DFT-PBEsol run on trigonal BaGaGeH (space group P3m1, trigonal) finished: entropy (298.15 K) = 120.96 J/(mol K)
DFT-PBEsol run on Ta3Mo (space group Fm-3m) finished: isotropically averaged linear thermal expansion coefficient (TEC) at room temperature = 6.256 ppm/°C, Gruneisen gamma at room temperature = 1.758, Cp at room temperature = 99.60 J/(mol K), entropy (298.15 K) = 146.48 J/(mol K)
r2SCAN, harmonic run on cryolite (Na3AlF6) finished: ratio of the frequencies just above and just below the lowest phonon gap in r2SCAN (1 for a gapless spectrum) = 1.19, E_ZPE (r2SCAN) = 54.2 meV atom⁻¹, vibrational entropy S_vib at 298 K (r2SCAN) = 226 J/(mol K) [observed: standard entropy 238 J/(mol K) (monoclinic, 298.15 K)]
a learned potential, harmonic, at constant volume, on a structure that the potential relaxed and DFT didn't run on tetragonal NaMnFeAs2 (space group P42/mmc, tetragonal), element: Na finished: harmonic vibrational heat capacity at T = 298 K using a machine-learning force field (MLFF) = 117.5 J/(mol K)
DFT-PBEsol run on L21 ScPd2Ga finished: minimum optical phonon frequency ω_min at the Γ point (imaginary modes negative) = 97.98 1/cm, isotropically averaged linear thermal expansion coefficient (TEC) at room temperature = 14.91 ppm/°C, Gruneisen gamma at room temperature = 2.542, Cp at room temperature = 100.20 J/(mol K), entropy (298.15 K) = 155.72 J/(mol K)
DFT-PBEsol run on defect chalcopyrite CdGa2Te4 finished: minimum optical phonon frequency ω_min at the Γ point (imaginary modes negative) = 49.45 1/cm, isotropically averaged linear thermal expansion coefficient (TEC) at room temperature = 8.465 ppm/°C, Gruneisen gamma at room temperature = 0.606, Cp at room temperature = 169.61 J/(mol K), entropy (298.15 K) = 307.93 J/(mol K)
DFT-PBEsol run on cubic Li2CuGe (space group F-43m, cubic) finished: minimum optical phonon frequency ω_min at the Γ point (imaginary modes negative) = 162.1 1/cm, isotropically averaged linear thermal expansion coefficient (TEC) at room temperature = 22.01 ppm/°C, Gruneisen gamma at room temperature = 1.575, Cp at room temperature = 89.88 J/(mol K), entropy (298.15 K) = 104.24 J/(mol K)
PET-OMAD-S (machine-learned potential) run on rhombohedral Bi, at 1 GPa finished: minimum optical phonon frequency ω_min at the Γ point (imaginary modes negative) = 59.99 1/cm, isotropically averaged linear thermal expansion coefficient (TEC) at room temperature = 9.321 ppm/°C, Gruneisen gamma at room temperature = 0.875, Cp at room temperature = 24.84 J/(mol K), entropy (298.15 K) = 54.37 J/(mol K) [observed: Bi (R-3m) at ambient pressure: linear thermal expansion coefficient 13.4 10⁻⁶/K (polycrystal, 298 K, CRC Handbook value), Grüneisen parameter 1.14 (298 K, from measured expansion, compressibility, heat capacity), heat capacity 25.5 J/(mol K) (298.15 K, evaluated compilation); Bi (rhombohedral, R-3m) at ambient pressure: standard entropy 13.56 cal/(mol K)]
r2SCAN+rVV10, harmonic, at constant volume run on rhombohedral KIrTe2 (space group R-3m, rhombohedral), element: Te finished: molar heat capacity at constant volume at 298 K (harmonic, r²SCAN) = 96.4 J/(mol K)
a learned potential, quasi-harmonic to first order, at constant pressure, on a structure that the potential relaxed and DFT didn't run on triclinic ScNb4GaSi3 (space group P-1, triclinic) finished: heat capacity at constant pressure at 300 K by a learned potential = 199.8 J/(mol K)
PBEsol, harmonic run on tetragonal NbBeB (space group I41md, tetragonal) finished: ω_upper/ω_lower for the first phonon band gap (PBEsol, 1 if none) = 1.65, PBEsol zero-point energy = 91.3 meV atom⁻¹, phonon entropy at 298 K calculated with the PBEsol functional = 36.9 J/(mol K)
PET-OMAD-S (machine-learned potential) run on tetragonal CdAlInSe4 (space group I-4, tetragonal) finished: isotropically averaged linear thermal expansion coefficient (TEC) at room temperature = 9.513 ppm/°C, Gruneisen gamma at room temperature = 0.622, Cp at room temperature = 165.27 J/(mol K), entropy (298.15 K) = 268.59 J/(mol K)